1. hexagonal ordered W$_{0.5}$Mo$_{0.5}$S$_{2}$ (P$\bar{6}$m2): rVV10 elastic constant C44 14.12 GPa, Poisson's ratio (Hill average) 0.238
2. rhombohedral BaMg$_{4}$GeSb$_{2}$ (R$\bar{3}$m): r2SCAN meta-GGA volume 28.3 Å³ per atom
3. orthorhombic Si(NH$_{2}$)$_{2}$ (Cmc2$_{1}$): the Bethe-Salpeter equation (on r2SCAN's bands) binding energy of the lowest singlet exciton by the Bethe-Salpeter equation 0.718 eV, height of the first bright exciton above the lowest singlet 0.000 meV, separation of the lowest singlet from the first that isn't dark 0.000 meV, total oscillator strength of the first bright exciton 2.63 per nm³, best-polarised oscillator strength of the first bright exciton 7.9 per nm³, height of the lowest singlet exciton above the lowest triplet 195.8 meV
4. SrY3Mg2 (P6/mmm): DFT (PBEsol) volume 34.2 Å³ per atom
5. RbKS (Pnma): r2SCAN+rVV10 volume 31.6 Å³ per atom
6. monoclinic AgCrF$_{4}$ (P2/c): PBE+U net magnetic moment 0.50 μB per atom
7. rhombohedral PbGeO$_{3}$ (R$\bar{3}$): r2SCAN+rVV10, harmonic lowest optical phonon at Γ (negative if imaginary) by r2SCAN 89 cm⁻¹, highest phonon at Γ without the LO shift by r2SCAN 725 cm⁻¹, lowest phonon among the waves that double the cell (negative if imaginary) by r2SCAN 26 cm⁻¹, most imaginary phonon (negative, or 0 if there is none) by r2SCAN 0 cm⁻¹, top of the phonon spectrum by r2SCAN 730 cm⁻¹, mean phonon frequency by r2SCAN 361 cm⁻¹
8. orthorhombic LiMnVO$_{4}$ (Imma): r2SCAN+U volume 10.5 Å³ per atom [lab value: LiMnVO4 (Cmcm): volume 11.45 Å³/atom (297 K, diffraction)]